Computed values

compound; space group; system; functional; remark; result; measured
La3Fe2Ge4; C2/m; +2.4% shear, axes [100] and [010]; PBEsol+DMFT; -; "largest lasting moment of a d shell in the paramagnet 0.705 μB; largest instantaneous moment of a d shell 1.911 μB; mass enhancement of the quasiparticles 1.501"; -
Al0.125Ga0.875As0.6875P0.3125/gallium arsenide interface, coherently strained to (001)-oriented GaAs; -; -; HSE06 with spin–orbit coupling; -; "electron barrier from the first layer into the second -0.232 eV; hole barrier from the first layer into the second -0.157 eV; computed first layer's gap 1.693 eV; computed second layer's gap 1.304 eV"; -
arsenopyrite-type RhP2; P21/c; -; r2SCAN with spin–orbit coupling; The undoped crystal's own electrons and holes change the coefficient by 10 μV/K or more up to 10¹⁹ per cm³ at 600 K and up to 10¹⁹ at 900 K, and the second set's often at heavier doping and lower temperature too. Those values hang on the gap, and on giving electrons and holes the same relaxation time. r2SCAN usually makes a gap too narrow. HSE06 gives these bands a gap of 0.81 eV; "undoped conductivity over relaxation time (third, 300 K) 0.00050 ×10¹⁸ per Ω m s; undoped conductivity over relaxation time (third, 600 K) 0.13 ×10¹⁸ per Ω m s; undoped conductivity over relaxation time (third, 900 K) 1.1 ×10¹⁸ per Ω m s"; -
ErVO4; I41/amd; -; r2SCAN+rVV10; -; "lattice constant a 7.035 Å; lattice constant c 6.221 Å"; a = 7.095, c = 6.271 Å (single crystal, single-crystal X-ray diffraction)